Simulation summary

With r²SCAN, we obtain for Mg$_{6}$WMoO$_{12}$ (magnesium tungsten molybdenum oxide) (space group R$\bar{3}$) a volumetric mass density of 4.72 g/cm3, a decomposition energy ΔE$_{d}$ (compound minus competing phases) of 47 meV/atom and an E$_{coh}$ of 5.58 eV per atom.

With r²SCAN, we obtain for NaTl$_{2}$ScF$_{6}$ (sodium thallium scandium fluoride) (space group Fm$\bar{3}$m) an ε$_{inf}$ of 2.92.

Calculations on Lu$_{3}$TaO$_{7}$ (lutetium tantalum oxide) (space group Amm2) with r²SCAN yield a mean atomic volume of 12.8 A^3/atom.

With PET-OMat-S+D3(BJ) (machine-learned potential), we obtain for a sheet of SnSSe (space group Cm) (1 layer) a cleaving energy of 0.33 J/m2.

With PET-OMat-S (machine-learned potential), we obtain for intermetallic Ti$_{2}$AgAl (space group I4/mmm) a bulk modulus B$_{0}$ of 107 GPa.

With PBE, we obtain for intermetallic PdAu (space group R$\bar{3}$m) (+2.4% biaxial strain in the (0001) plane) (remark: doubtful) an energy relative to the unstrained structure of 12.07 meV/atom.

Calculations on AuCl$_{6}$Cs$_{2}$I (space group C2/m) with r2SCAN+rVV10 yield a volumetric mass density of 3.96 g/cm3 and an E$_{coh}$ of 2.75 eV per atom.

With PET-OMat-S (machine-learned potential), we obtain for TiPdGe (titanium palladium germanide) (space group F$\bar{4}$3m) a mean atomic volume of 17.6 A^3/atom. Measurements on TiPdGe (P-62m) find a volume of 15.52 Å³/atom (293 K, diffraction).

With r2SCAN+rVV10, we obtain for LiTlS (lithium thallium sulfide) (space group P4/nmm) a volumetric mass density of 6.30 g/cm3, a decomposition energy ΔE$_{d}$ (compound minus competing phases) of 34 meV/atom and an E$_{coh}$ of 3.28 eV per atom.

With HSE06, we obtain for AsBrZr (space group Pmmn) a calculated E$_{gap}$ of 0.52 eV.

Calculations on CaGe (space group Pnma) with r²SCAN yield a calculated E$_{gap}$ of 0.00 eV.

Calculations on a substitutional phosphorus impurity at the germanium site (P$_{Ge}$) (site 7 of 8) in CGe$_{8}$Pb$_{3}$ (space group Pm) (12.5% P) with LAK yield a mean density of states in a window of roughly ±0.4 eV centred on E$_{F}$ of 0.306 states/eV per atom.

Calculations on KSnSb (potassium tin antimonide) (space group P6$_{3}$mc) with r²SCAN yield a maximum zone-center phonon frequency without the nonanalytic correction of 179 cm^-1, a wavenumber of the most intense infrared absorption band of 115 cm^-1, a relative contribution of the strongest band to the total infrared intensity of 43 %, an integrated molar absorption coefficient of the strongest IR line of 86 km/mol per formula unit and a volume-normalized sum of all IR mode intensities of 1.83 km/mol per Å³.

With r²SCAN, we obtain for MnRuBr$_{5}$ (manganese ruthenium bromide) (space group Cm) a mean atomic volume of 28.6 A^3/atom.

Calculations on zirconium tetrachloride (ZrCl$_{4}$) (space group P$\bar{1}$) with PBE+D3(BJ) yield a lattice parameter a of 6.208 Å, a lattice parameter b of 6.325 Å and a lattice parameter c of 7.407 Å.

With r²SCAN, we obtain for intermetallic ThPaPt$_{2}$ (space group P2$_{1}$/c) a mean atomic volume of 23.6 A^3/atom.

Calculations on Sr$_{3}$Al$_{2}$Si$_{2}$ (strontium aluminum silicide) (space group Immm) with r²SCAN yield a mean atomic volume of 28.0 A^3/atom. As measured, it has a volume of 26.64 Å³/atom (diffraction).

With r²SCAN, we obtain for Ta$_{4}$N$_{5}$ (tantalum nitride) (space group I4/m) a net magnetization of 0.00 μB per atom.

Calculations on a 2D sheet of AsGaP$_{2}$Sb$_{2}$ (space group Cm) (2 layers) with PBE+D3(BJ) yield a cleaving energy of 0.51 J/m2.

Calculations on Nb4CoBe (space group P4/mcc) with r2SCAN with the coupling to phonons yield a linear specific heat coefficient at the r2SCAN level of 33.64 mJ/(mol K²).

With r2SCAN+rVV10, we obtain for NSeTa (space group Pmmn) a calculated minimum direct band gap of 0.28 eV.

Calculations on lithium monosilicide (LiSi) (space group I4$_{1}$/a) with PBEsol, quasi-harmonic to first order yield an α$_{L}$ (directional mean, 300 K, PBEsol) of 16.1 ppm/K, a mean linear CTE (300–1000 K, PBEsol) of 18.1 ppm/K, a Grüneisen γ (PBEsol, 300 K) of 1.10 and an α$_{V}$ B$_{T}$ (300 K, PBEsol) of 2.51 MPa/K.

With HSE06@PBE, we obtain for WMo3S8 (space group Cm) a calculated minimum direct band gap of 2.130 eV.

Calculations on SrYbHf$_{2}$O$_{6}$ (strontium ytterbium hafnium oxide) (space group Pmc2$_{1}$) with r²SCAN yield a mean atomic volume of 13.2 A^3/atom.